Simulation summary

Within DFT-LDA, Co<sub>5</sub>Pt<sub>6</sub> (Immm, orthorhombic) is found to have a net moment of 1.0 μB per atom.

CsRe<sub>6</sub>S<sub>8</sub>Br<sub>3</sub> (P2<sub>1</sub>/c, monoclinic) was studied in r2SCAN meta-GGA, where its volume equals 26 Å³ per atom. Experiment gives CsRe6S8Br3 (P21/c) a volume of 24.45 Å³/atom (293 K, diffraction).

Zn<sub>Al</sub> (8-fold site) in NbCo<sub>2</sub>Al<sub>3</sub> (P4/mmm, tetragonal) (1 of 12 replaced) was studied in HSE06 hybrid DFT, where its density of states within about 0.4 eV of the Fermi level equals 0.266 states/eV per atom.

Within r2SCAN meta-GGA, LaFeBN (P4/nmm, tetragonal) is found to have a reflectance (450 nm) of 40 %, a reflectance (550 nm) of 46 %, a reflectance (633 nm) of 43 % and a reflectance (650 nm) of 41 %.